Calculated properties

Crystal	Symmetry	Case	observed	Functional	Remark	Calculated energy band gap [eV]
orthorhombic InSbTe	Pnma	-	-	rev-vdW-DF2	-	0.3
monoclinic Ca2FFeMnNb2O11Sr2	Cc	-	-	DFT-r2SCAN	-	0.3
orthorhombic GeMgN2	Pca21	-	GeMgN2 (Pna21): band gap = 4.28 eV (film, optical transmittance)	DFT-HSE06	-	4.1
hexagonal Cs2PtSn3	P-62m	-	-	DFT-HSE06	-	0.0
orthorhombic Br3INb	Immm	-	-	DFT-HSE06	-	1.7
Fe2As	Pmmn	-	Fe2As (P4/nmm): band gap = 0 eV (metallic, no gap)	r²SCAN+rVV10	-	0.0
monoclinic BiIn8Sn2	C2/m	-	-	DFT-r2SCAN	-	0.0
cubic Ir2Mg3Si	Fd-3m	-	-	DFT-r2SCAN	-	0.0
tetragonal CaP2Pd4Si2Y	P4mm	uniaxial [110] strain of +3%	-	SCAN	-	0.0
monoclinic Ba3O9VZr2	C2/m	-	-	r²SCAN+U	-	1.2
distorted infinite-layer CaFeO2	-	-	-	DFT-HSE06	-	2.8
monoclinic EuF7Zr	P21	-	-	DFT-HSE06	-	5.1
orthorhombic Ba5O14SrTi4	Amm2	at 3 gigapascals	-	LAK	-	2.5
Rb2AgInI4	P2/m	-	-	DD-r²SCANH	-	3.9
stibnite S3Sb2	Pnma	+2% [001] uniaxial strain, lateral dimensions fixed	unstrained S3Sb2 (antimonite, Pnma): band gap = 1.7 eV	TM	-	1.4
cubic AlAu2Zr	Fm-3m	-	-	DFT-r2SCAN	-	0.0
W6AgSe8	R-3	-	-	DFT-HSE06	-	0.0
K3NaPu2Se6	C2/m	-	-	DFT-HSE06	-	1.3
tetragonal In2SiTe	I-42d	-	-	r²SCANh	-	1.2
orthorhombic MgMnS4V	Imm2	-	-	DFT-HSE06	-	0.0
cubic Fe2SiTi	Fm-3m	-	Fe2SiTi (full Heusler L2_1, Fm-3m): band gap = 0.4 eV (film, 300 K, optical absorption)	DFT-HSE06	-	2.0
LiGa(NH2)4	P21/c	-	-	DFT-HSE06	-	4.8
La2PtGa	P21/m	(010) surface, 8.6 Å film	-	DFT-HSE06	-	0.0
monoclinic CaCl4Na2	C2/m	-	-	vdW-DF3-opt2	-	5.0
cubic Ba2IrO6Zn	Fm-3m	at 6 gigapascals	-	DFT-r2SCAN	not the ground state	0.4
Al7P2As5	R3m	-	-	HISS	-	2.3
As4SiS8	F-43m	at 0.5 GPa	-	DFT-HSE06	-	1.6
rhombohedral AuCl3La4	R-3m	-	-	DFT-HSE06	-	0.0
tetragonal CoGaTc	I4mm	-	-	DFT-r2SCAN	-	0.0
tetragonal CaSiSr	P4/nmm	-	-	DFT-HSE06	-	0.8
triclinic Br6HW	P-1	-	-	DFT-HSE06	-	1.0
SrBi4Fe4TiO15	Cm	-	-	DFT-HSE06	-	3.5